potassium thallium zinc arsenide KTlZn2As2 in P-3m1, no. 164
functional: vdW-DF-cx
volume: 25.6 Å³/atom

aluminium antimonide (AlSb) in P42/mnm, no. 136
functional: r2SCAN+rVV10
volume: 30.7 Å³/atom
measured: AlSb (F-43m): volume = 28.86 Å³/atom (diffraction)

C6H4S4 in P21/c, no. 14, under an applied pressure of 3 GPa
functional: PET-MAD-S 1.6+D3(BJ) (machine-learned potential)
volume: 11.5 Å³/atom
measured: C6H4S4 (P21/c) at ambient pressure: volume = 13.96 Å³/atom (150 K, diffraction)

zirconium platinum silicide ZrPtSi in Pnma, no. 62
functional: DFT-LDA
volume: 15.7 Å³/atom
measured: volume = 16.17 Å³/atom (295 K, diffraction)

lanthanum iron germanide LaFeGe3 in I4mm, no. 107
functional: optB88-vdW
volume: 19.8 Å³/atom
measured: volume = 19.01 Å³/atom (295 K, diffraction)

Tl3AgPu2O9 in P-3m1
functional: r2SCAN+U
volume: 15.9 Å³/atom

rubidium nickel iron selenide Rb2NiFeSe4 in Fddd, no. 70
functional: r2SCAN+rVV10
volume: 28.3 Å³/atom

La4YCu5 intermetallic in P4/mmm, no. 123
functional: r²SCAN
volume: 23.5 Å³/atom